Computed values

antimony(III) telluride (Sb2Te3) in #12 by GW (G0W0@r2SCAN) -> computed band gap 0.5 eV; vs measured: Sb2Te3 (R-3m): band gap = 0.28 eV
NH4SCN in #14 by HSE06 hybrid DFT -> computed band gap 5.5 eV
MgSn2O5 in #63 by rSCAN -> computed band gap 2.6 eV
Rb3Mn2I8 in #166 by HSE06 hybrid DFT -> computed band gap 0.0 eV
LiYAuIn in #216, on the lattice of LiYAuAl by M06-SX -> computed band gap 0.3 eV
CoSeBr in #59 by r2SCAN+rVV10 -> computed band gap 0.0 eV
AgZnInF6 in #163 by r2SCAN meta-GGA -> computed band gap 2.0 eV
bismuth oxysulfide (Bi2O2S) in #58 by HSE06 hybrid DFT -> computed band gap 1.6 eV
RbMnAuS2 in #67 by HSE06 hybrid DFT -> computed band gap 2.4 eV
TlLa2NiO6 in #14 by r2SCAN+U -> computed band gap 0.4 eV
Hf2ON2 in #1 by r2SCAN meta-GGA -> computed band gap 1.4 eV
Ruddlesden–Popper Li2SrTa2O7 in #139 by r2SCAN meta-GGA -> computed band gap 2.7 eV; vs measured: band gap = 3.9 eV (powder, diffuse reflectance)